Task: estimate the GGA-PBEsol result for In2ScN3 [P-3m1, No. 164] (in the unit cell of In2AlN3).
Answer: ⟨dNN⟩ 2.222 angstrom and Sc-site bond length averaged over the 6 nearest neighbours 2.187 angstrom

Q: What does PBEsol against the same mixture give for Cs3CrO4F [I4/mcm, No. 140] (compare: mixture)?
A: The energy above the competing phase assemblage at the GGA-PBEsol level is -3 meV per atom.

Task: estimate the PET-OMat-S (machine-learned potential) result for TiCrC2 [R-3m, No. 166].
Answer: E_f -0.37 eV/atom

Q: What does GGA-PBEsol give for B2 CoAl [Pm-3m, No. 221] (uniaxial ε_[001] = +2%, ε⊥ = 0)?
A: The density of states N(E) averaged over approximately EF ± 0.2 eV is 0.427 states/eV per atom, the ħω_p (directional average) is 3.995 eV, the ωp (basal plane) is 3.898 eV, the c-axis unscreened plasma energy is 4.183 eV, the directionally averaged resistivity–mean free path product is 16.74 10⁻¹⁶ Ω m² and the resistivity–mean free path product in the basal plane is 18.56 10⁻¹⁶ Ω m².

Task: estimate the r²SCAN result for Gd2CHF [P3m1, No. 156].
Answer: largest site-resolved magnetic moment 6.92 μ_B, magnetic polarization J 0.00 T and lowest energy among non-FM spin configurations, referenced to FM -2 meV per magnetic atom

Q: What does r²SCAN give for Zr2Be2I [P-6m2, No. 187]?
A: The cell volume per atom is 18.1 Å3/atom.

Task: estimate the r²SCAN result for Cs2PbP2 [Ibam, No. 72].
Answer: cell volume per atom 39.4 Å3/atom

When CaAl2 (Fd-3m) is measured, the density is 2.405 g/cm³ (X-ray density).
Q: What does r²SCAN give for CaAl2 [Imma, No. 74]?
A: The density ρ is 2.30 g/cc, the energy above the lowest-energy combination of other phases is 33 meV per atom, the E_coh per atom is 3.42 eV/atom and the total density of states (TDOS) at EF is 0.31 per eV per atom.

Q: What does r²SCAN give for Rb2NiBr2Cl2 [Cmmm, No. 65]?
A: The density ρ is 3.20 g/cc.

Measurements on Mg2Sn (Fm-3m) find a volume of 25.73 Å³/atom (diffraction).
Q: What does GGA-PBEsol give for antifluorite Mg2Sn [Fm-3m, No. 225]?
A: The cell volume per atom is 25.5 Å3/atom.

Q: What does r²SCAN give for TiFeGe [P-62m, No. 189]?
A: The E_f is -0.50 eV/atom.

Q: What does r²SCAN give for NaNpO4 [C2/m, No. 12]?
A: The rigidity modulus is 27 GPa and the Young's modulus is 70 GPa.

Task: estimate the GGA-PBEsol result for HfTaC2 [P4/mmm, No. 123] ((1,1) superlattice).
Answer: Debye temperature (elastic) 574.8 K

Q: What does r2SCAN+rVV10 give for LaSbS [P4/nmm, No. 129]?
A: The electric field gradient Vzz at the Sb site is -41.94 10²¹ V/m², the field-gradient asymmetry (Vxx − Vyy)/Vzz at the Sb nucleus is 0.00 and the highest nuclear quadrupole resonance frequency of ¹²¹Sb is 165.2 MHz.

Q: What does r2SCAN+rVV10 give for RbGeBr3 [Pna21, No. 33]?
A: The ε(0) is 9.2.

Task: estimate the HSE result for CsInO2 [R-3m].
Answer: computed minimum vertical gap between the valence and conduction bands 3.61 eV